First-principles data

Crystal & Space group & System & Functional & Remark & Result & measured \\
\hline
Ba2AlH7 & C2/c & - & DFT (r2SCAN) & - & average on-site IFC (Ba) 82 N/m; average on-site IFC (Al) 244 N/m; average on-site IFC (H) 58 N/m & - \\
Ba$_5$CaTe$_6$ & C2/m & - & r²SCAN+rVV10 & - & Te rms displacement from equilibrium along a, ⟨u_a²⟩^(1/2), at 298 K 0.116 angstrom; Te rms displacement from equilibrium along b, ⟨u_b²⟩^(1/2), at 298 K 0.115 angstrom; rms thermal displacement of Te atoms parallel to c at 298 K 0.116 angstrom & - \\
Li$_2$AuTl & F-43m & positive charge carriers (holes) & r²SCAN with spin–orbit coupling & The undoped crystal's own electrons and holes change the coefficient by 10 μV/K or more up to 10²¹ per cm³ at 300 K, up to 10²¹ at 600 K and up to 10²¹ at 900 K, and the second set's often at heavier doping and lower temperature too. Those values, of which some even have their sign reversed, hang on the overlap, and on giving electrons and holes the same relaxation time. r2SCAN can close a real gap. HSE06 gives these bands no gap & absolute Seebeck coefficient S(T = 300 K) at doping level N = 1e+18 cm⁻³ 0 μV K⁻¹; absolute Seebeck coefficient S(T = 300 K) at doping level N = 1e+19 cm⁻³ 0 μV K⁻¹; absolute Seebeck coefficient S(T = 300 K) at doping level N = 1e+20 cm⁻³ 0 μV K⁻¹; absolute Seebeck coefficient S(T = 300 K) at doping level N = 1e+21 cm⁻³ -1 μV K⁻¹ & - \\
CF$_4$ & Fdd2 & - & rev-vdW-DF2 & - & average volume per atom 13.1 Å³ per atom & CF4 (C2/c): volume = 13.28 Å³/atom (diffraction) \\
FrSnP & P6$_3$mc & - & r²SCAN+rVV10 & - & electric field gradient V$_{zz}$ at Fr -32.9 ×10²¹ V/m²; asymmetry parameter of the electric field gradient at Fr 0.00; electric field gradient V$_{zz}$ at Sn -16.3 ×10²¹ V/m²; asymmetry parameter of the electric field gradient at Sn 0.00; electric field gradient V$_{zz}$ at P -4.35 ×10²¹ V/m²; asymmetry parameter of the electric field gradient at P 0.00 & - \\
Hf$_2$Si & - & (10-10) surface slab, approx. thickness 12 Å, Ta instead of the outermost Hf & hybrid DFT (HSE06) & - & work function φ 4.17 eV & - \\
Mn$_3$Sn(PO$_4$)$_6$ & P1 & - & hybrid DFT (HSE06) & - & theoretical electronic band gap 0.77 eV & - \\
HfNb$_2$C$_3$ & P-3m1 & (10-12)-oriented surface, outermost layer HfNb$_2$C$_3$, subsurface HfNb$_2$C$_3$ & DFT (r2SCAN) & - & work function φ 3.50 eV & - \\
Ca$_2$Pd$_4$Sb$_3$As & P-4m2 & - & DFT (r2SCAN) & - & electric field gradient V$_{zz}$ at Ca 0.50 ×10²¹ V/m²; asymmetry parameter of the electric field gradient at Ca 0.39; magnitude of C$_Q$(Ca) 0.490 MHz; highest zero-field quadrupole resonance frequency of the Ca nuclei 0.103 MHz; electric field gradient V$_{zz}$ at As -10.5 ×10²¹ V/m²; asymmetry parameter of the electric field gradient at As 0.00 & - \\
anti-Ruddlesden-Popper Na$_4$OI$_2$ & - & - & DFT (r2SCAN) & - & Frohlich constant for electrons 2.13; polaron binding energy E$_{pol}$ (electron) 60 meV; electron polaron effective mass 0.44 m_0; Fröhlich electron-phonon coupling parameter for holes 7.84; average ħω_LO 27 meV & - \\
MgTa$_2$Ir$_3$Sb$_3$ & Cc & - & DFT (r2SCAN) & - & electric field gradient V$_{zz}$ at Mg -0.38 ×10²¹ V/m²; asymmetry parameter of the electric field gradient at Mg 0.56; magnitude of C$_Q$(Mg) 1.82 MHz; highest zero-field quadrupole resonance frequency of the Mg nuclei 0.517 MHz & - \\
Y$_7$Rh$_2$Te$_2$ & Imm2 & - & DFT (r2SCAN) & - & spectral width of the hyperbolic regime 0.00 eV; average interband ε₂ between 800 and 2500 nm 31 & - \\